First-principles data

Within r²SCAN, In2PSb (R3m) (remark: doubtful: it includes the strain energy of another functional's geometry) is found to have a formation energy per atom of -0.24 eV atom⁻¹.
triclinic F$_5$Hg$_2$OTa (P1, #1) was studied in r2SCAN+D4, where its net magnetization equals 0.00 μB per atom.
Within r²SCAN, hexagonal Hf$_2$NiP$_2$ (P6$_3$/mmc, #194) is found to have a bulk modulus B$_0$ of 178 GPa.
Within GGA-PBEsol, LiZnPS4 (I-4) (at 4.5 GPa) is found to have a mean atomic volume of 18.6 Å3/atom. When LiZnPS4 (I-4) at ambient pressure is measured, the volume is 20.96 Å³/atom (diffraction).